Simulation summary

Measurements on C4H16Cl2CuN4O8 (P-1) find a volume of 9.48 Å³/atom (293 K, diffraction). At the r2SCAN+rVV10 level, C4H16Cl2CuN4O8 (space group P-1) shows a V/N of 9 A^3/atom.

At the r2SCAN+rVV10 level, Ba6Bi2SbI3 (space group C2/m) shows a V/N of 46 A^3/atom.

At the r2SCAN+D4 level, LaAlP2O6 (space group R-3m) (under 5 GPa pressure) shows a V/N of 11 A^3/atom.

According to r2SCAN+rVV10, Rb5SrNbP4 (space group Cc) has a V/N of 33 A^3/atom.

According to DFT-r2SCAN, Co2ZrSiGe (space group Cmmm) (superlattice with 1/1 periodicity) has a V/N of 14 A^3/atom.

According to SevenNet-0 (machine-learned potential), Sn2Nb2O7 (space group C2/m) has a V/N of 15 A^3/atom.

At the DFT-r2SCAN level, Mg2ZrN2 (space group P-3m1) (-1% uniaxial strain along [0001]) shows a V/N of 14 A^3/atom.

According to DFT (LDA), ordered Mg0.5Hg0.5C2N2S2 (space group I-4) (remark: doubtful: it relaxed to a cell whose proportions differ from the given one's by over 8%) has a V/N of 17 A^3/atom.

At the DFT-r2SCAN level, V8Ge2C3N3 (space group P-3m1) shows a V/N of 10 A^3/atom.

At the r2SCAN+rVV10 level, Na2ThPa2Te6 (space group C2/m) shows a V/N of 34 A^3/atom.

At the r2SCAN+rVV10 level, Ta2BS2 (space group R-3m) shows a V/N of 16 A^3/atom.

In experiments on In2S3 (R-3c), the volume is 21.83 Å³/atom (diffraction). According to r2SCAN+rVV10, In2S3 (space group R-3) has a V/N of 23 A^3/atom.

According to DFT-r2SCAN, Tl2GaPaF8 (space group I-4m2) has a V/N of 19 A^3/atom.

At the r2SCAN+rVV10 level, Bi2SiS5 (space group P-1) shows a V/N of 26 A^3/atom.

At the DFT-PBEsol level, Sr2PbSnO6 (space group P2_1/c) (under 8 GPa pressure) shows a V/N of 13 A^3/atom.

At the r2SCAN-L level, VGe (space group P2_13) shows a V/N of 14 A^3/atom.

According to r2SCAN+rVV10, a random substitutional alloy of CdSn0.75Si0.25As2 (space group I-42d) has a V/N of 27 A^3/atom.

According to DFT-r2SCAN, Ba2Cu2CoO2S2 (space group I4/mmm) has a V/N of 17 A^3/atom.

At the r2SCAN+rVV10 level, KPdInCl6 (space group P312) shows a V/N of 28 A^3/atom.

According to DFT-r2SCAN, Hf6NO (space group P-3) (+2% biaxial strain in the (0001) plane) has a V/N of 18 A^3/atom.

According to r2SCAN+U, BaLaFe3O7 (space group Cmm2) has a V/N of 15 A^3/atom.

Measurements on C10H18 (P21/c) at ambient pressure find a volume of 7.68 Å³/atom (100 K, diffraction). At the rVV10 level, C10H18 (space group P2_1/c) (under 0.5 GPa pressure) shows a V/N of 7 A^3/atom.

At the SevenNet-l3i5 (machine-learned potential) level, ordered SrZn2Sn0.25Ge0.25Si1.5 (space group I-42m) shows a V/N of 20 A^3/atom.

At the DFT-PBEsol level, YPd (space group Cmcm) (-1.2% uniaxial strain parallel to [010]) shows a V/N of 22 A^3/atom.